Formula & Symmetry & Case & Theory & Calculated VBM–CBM gap [eV] & lab value \\
\hline
Mg$_3$Br$_4$Cl$_2$ & C2/m & - & HSE06 hybrid DFT & 5.91 & - \\
PdTl$_5$Pb$_2$ & I4/m & - & r2SCAN meta-GGA & 0.00 & - \\
ZnBi$_2$GeO$_6$ & R3 & at the lattice parameters of ZnBi$_2$SnO$_6$ & WC & 2.70 & - \\
Rb$_3$Cr$_4$O$_{12}$ & R3 & - & r2SCAN+U & 2.47 & - \\
ThGa2 & I41/amd & +1.6% biaxial strain in the (001) plane, other dimensions held & HSEsol & 0.00 & unstrained ThGa2 (Cc type, tetragonal, I41/amd): band gap = 0 eV (a metal, no gap) \\
half-Heusler LiZnP & - & - & DD-RSH-CAM with spin-orbit coupling & 1.97 & band gap = 2.12 eV (95 K) \\
double perovskite Cs$_2$NaLaCl$_6$ & - & - & HSE06 hybrid DFT & 6.52 & - \\
AgCuWSe4 & I222 & - & HSE06 hybrid DFT & 1.83 & - \\
Li$_3$Sc(BO$_3$)$_2$ & P2$_1$/c & - & GW (G0W0 from r2SCAN) & 8.41 & - \\
rock-salt SrS & Fm-3m & - & HSE06@PBE & 3.46 & band gap = 4.3 eV (rock salt, indirect) \\
CaCu$_3$O$_4$ & Cmmm & - & HSE06 hybrid DFT & 2.90 & - \\
Rb$_2$LiBr$_3$ & Cmcm & - & HSE06 hybrid DFT & 5.54 & - \\
Ta$_3$Nb$_3$Ru$_2$C$_4$ & P$\bar{3}$m1 & - & DFT (PBE) & 0.00 & - \\
AcBiBr$_6$ & P$\bar{6}$ & - & HSE06 hybrid DFT & 3.13 & - \\
LiTaN$_2$ & R$\bar{3}$m & - & HSE06 hybrid DFT & 2.09 & - \\
NaSbSe$_2$ & P2$_1$/c & - & DD-r2SCANH with spin-orbit coupling & 1.21 & NaSbSe2 (Fm-3m): band gap = 1.3 eV (298 K, approximate) \\